| compound | space group | system | theory | result | experiment |
|---|---|---|---|---|---|
| RbPbRhF₆ | F-43m, no. 216 | - | QSGW | computed smallest direct gap 6.327 eV | - |
| ordered Ca₀.₈Sr₀.₂Te | R-3m, no. 166 | - | GGA-PBEsol | E_form -1.67 eV atom⁻¹ | - |
| PtN₂ | Pa-3, no. 205 | - | PET-MAD-S 1.6 (machine-learned potential) | mean atomic volume 9.4 Å³ per atom | - |
| H4B2O4 | P21/c | - | r²SCAN | mean atomic volume 9.0 Å³ per atom | volume 8.98 Å³/atom (273 K, diffraction) |
| Ag₂Cl₂F | Cc, no. 9 | - | r²SCAN | Fermi-level density of states 0.53 per eV per atom | - |
| 6H-Ba₃EuRu₂O₉ | - | ruthenium-99 Mössbauer spectra | r²SCAN | η_Q(Ru) 0.00 | - |
| NaCd₆F₁₂ | R-3, no. 148 | - | r²SCAN | Bader partial charge averaged over Na sites 0.90 e; Bader partial charge averaged over Cd sites 1.43 e; Bader partial charge averaged over F sites -0.79 e | - |
| V₃SiC | Cmcm, no. 63 | - | r²SCAN | N_3d(E_F) of V in states/(eV·V atom) 0.88; N_3p(E_F) of Si in states/(eV·Si atom) 0.075; N_2p(E_F) of C in states/(eV·C atom) 0.071 | - |
| NiSbBO₅ | C2/c, no. 15 | - | r2SCAN+U | mean atomic volume 10.0 Å³ per atom | - |
| NbO2F | Amm2 | - | r²SCAN | computed energy gap 2.29 eV | NbO2F (ReO3 type, Pm-3m): optical gap 3.1 eV (diffuse reflectance) |
| K3Ca2UTe6 | C2/m | - | r2SCAN+rVV10 | one-dimensional r.m.s. amplitude of vibration of potassium atoms at 298 K 0.147 Å; one-dimensional r.m.s. amplitude of vibration of calcium atoms at 298 K 0.122 Å; one-dimensional r.m.s. amplitude of vibration of uranium atoms at 298 K 0.098 Å; one-dimensional r.m.s. amplitude of vibration of tellurium atoms at 298 K 0.117 Å | - |
| LaRu2RhB2 | Cmmm | (110) surface, ending in LaRu over B | r²SCAN | E_vac − E_F 3.69 eV | - |